Calculated properties

According to AFQMC, α-calcium difluoride has an average volume per atom of 14 A^3/atom. Measurements on it find a volume of 13.59 Å³/atom (diffraction).
At the r2SCAN level, V23C6 (No. 225) shows a maximum phonon frequency of 599 cm-1, an arithmetic mean of the phonon frequencies of 309 cm-1, a ΘD from the first moment of the phonon DOS of 592 K, a maximum phonon gap of 115 cm-1, a zero-point energy (ZPE) of 57.4 meV atom⁻¹ and a cv at 298 K of 0.476 kJ/(kg K).
At the r2SCAN level, RuNiAs (No. 11) shows a density of states at the Fermi level of 0.53 per eV per atom.
According to r2SCAN, Ga4NiLu(112) (No. 63) (Ga termination above Ni) has an average surface stress (fxx + fyy)/2 (positive in tension) of 1.7 N/m.